Crystal; Symmetry; Method; S_vib (298 K, HSE06) [J/(mol K)]; C_V (298 K, harmonic, HSE06) [J/(mol K)]; HSE06 ratio of the top to the bottom of the first phonon gap (1 if gapless); HSE06 highest zone-center phonon frequency without the non-analytical correction [cm^-1]; HSE06 most negative phonon frequency (0 if no imaginary modes) [cm^-1]; Minimum Γ-point optical mode frequency with the HSE06 hybrid functional (imaginary modes negative) [cm^-1]; measured
orthorhombic perovskite ScVO3; -; harmonic phonons in HSE06 (with PBEsol+U's Born charges); 82.5; 93.5; 1; 722; 0; 111; -
wurtzite-stannite Cu2ZnGeS4; Pmn21; harmonic phonons in HSE06 (as a correction to r2SCAN's); 240.0; 180.0; 1.29; 400; 0; 63; -
Mg3(BO3)2; Pnnm; harmonic phonons in HSE06 (as a correction to r2SCAN's); 136; 172; 1.04; 1350; 0; 153; -
Al4SiO8; C2/m; harmonic phonons in HSE06 (as a correction to r2SCAN's); 140; 199; 1; 957; 0; 182; -
MgAlBO4; Pnma; harmonic phonons in HSE06 (as a correction to r2SCAN's); 71.4; 102.9; 1.05; 1102; 0; 134; -
LaWBO6; P21; harmonic phonons in HSE06 (as a correction to r2SCAN's); 180.0; 153.9; 1.08; 1480; 0; 57; -
gamma-TeO2; P212121; harmonic phonons in HSE06 (as a correction to r2SCAN's); 70.8; 58.2; 1.08; 843; 0; 53; "TeO2 (P41212): heat capacity = 15.268 cal/(mol K) (298 K); TeO2 (P43212): highest zone-centre phonon = 786 cm⁻¹ (single crystal, 85 K, Raman scattering); TeO2 (tetragonal, P41212): standard entropy = 70.1 J/(mol K) (298 K)"
BaY2O4; Pnma; harmonic phonons in HSE06 (as a correction to r2SCAN's); 165.9; 147.7; 1.05; 579; 0; 54; -
Sr6CaSn(BO3)6; R-3; harmonic phonons in HSE06 (as a correction to r2SCAN's); 621; 544; 1.02; 1370; 0; 80; -
VSiO(PO4)2; P4/ncc; harmonic phonons in HSE06 (with PBEsol+U's Born charges); 198; 199; 1.02; 1344; 0; 55; -
LiMoS2; P-1; harmonic phonons in HSE06 (as a correction to r2SCAN's); 83.6; 84.8; 1; 440; 0; 169; -
LiSbO3; Pnna; harmonic phonons in HSE06 (as a correction to r2SCAN's); 82.0; 90.0; 1; 803; 0; 79; -
MgNi4O8; R-3m; harmonic phonons in HSE06 (as a correction to r2SCAN's, with PBEsol+U's Born charges); 166; 217; 1; 686; 0; 184; -